Simulation summary

1. scheelite LuVO₄, +3% uniaxial strain along [110], other dimensions held: vdW-DF2 computed bandgap 2.4 eV; vs measured: unstrained LuVO4 (I41/amd): band gap 3.8 eV (single crystal)
2. Nd₃Ni₁₃B₂ [#191]: HSEsol atomic volume 13 A^3/atom; vs measured: volume 13.14 Å³/atom (diffraction)